compound & symmetry & system & theory & V/N [Å³ per atom] & measured \\
\hline
cubic Ba$_{2}$AuAs & Fm$\bar{3}$m, No. 225 & - & DFT (LDA) & 29 & - \\
triclinic AgFeV$_{2}$O$_{7}$ & P$\bar{1}$, No. 2 & - & DFT (r2SCAN) & 13 & volume = 12.93 Å³/atom (293 K, diffraction) \\
tetragonal RuPt & P4/mmm, No. 123 & - & DFT-PBEsol & 14 & - \\
tetragonal NiRu$_{3}$Ir$_{12}$ & P4/mmm, No. 123 & - & DFT (r2SCAN) & 14 & - \\
CrAl3 & I4/mmm & - & DFT (r2SCAN) & 15 & - \\
triclinic Cs$_{2}$Ag$_{2}$HfSe$_{3}$S & P1, No. 1 & - & OFR2 & 30 & - \\
monoclinic Li$_{2}$HfS$_{3}$ & C2/c, No. 15 & - & DFT (r2SCAN) & 18 & - \\
monoclinic CPONCl$_{2}$ & P2$_{1}$/c, No. 14 & - & r2SCAN+rVV10 & 20 & - \\
tetragonal Ba$_{2}$Au$_{3}$Ga$_{4}$Ge & P$\bar{4}$m2, No. 115 & - & DFT (r2SCAN) & 23 & - \\
monoclinic KCr$_{20}$S$_{32}$ & C2/m, No. 12 & - & DFT (r2SCAN) & 21 & - \\
CdGeN2 & I-42d & - & DFT-PBEsol & 13 & - \\
Sr2AgAs2 & C2/m & - & r2SCAN+rVV10 & 26 & - \\
K2MnSnF6 & R-3 & - & r2SCAN+U & 17 & - \\
orthorhombic CsKLiI$_{3}$ & Cmcm, No. 63 & - & r2SCAN+rVV10 & 42 & - \\
Zn4SiGe3O12 & Cm & +2% biaxial strain in the (010) plane & PET-OMAD-S (machine-learned potential) & 14 & - \\
A15 V$_{3}$Sb & - & - & DFT (r2SCAN) & 15 & volume = 14.71 Å³/atom (diffraction) \\
TaNb2Mo5 & I4/mmm & - & DFT (r2SCAN) & 16 & - \\
SrCaIr4Ge4 & Cmmm & - & HISS & 18 & - \\
orthorhombic Rb$_{2}$BeSiO$_{4}$ & Fddd, No. 70 & - & DFT (r2SCAN) & 16 & - \\
orthorhombic Cd$_{3}$HgSe$_{4}$ & Pmm2, No. 25 & - & DFT (r2SCAN) & 29 & - \\
RbZnPuSe3 & Cmcm & - & r2SCAN+rVV10 & 29 & - \\
B3 magnesium monosulfide & - & - & HSE06+D3 & 22 & MgS (Fm-3m): volume = 17.61 Å³/atom (diffraction) \\
monoclinic BaNi(SeO$_{3}$)$_{2}$ & C2/c, No. 15 & - & r2SCAN+U & 16 & - \\
orthorhombic Mn$_{2}$NiPd$_{6}$ & Fmmm, No. 69 & - & DFT (r2SCAN) & 14 & - \\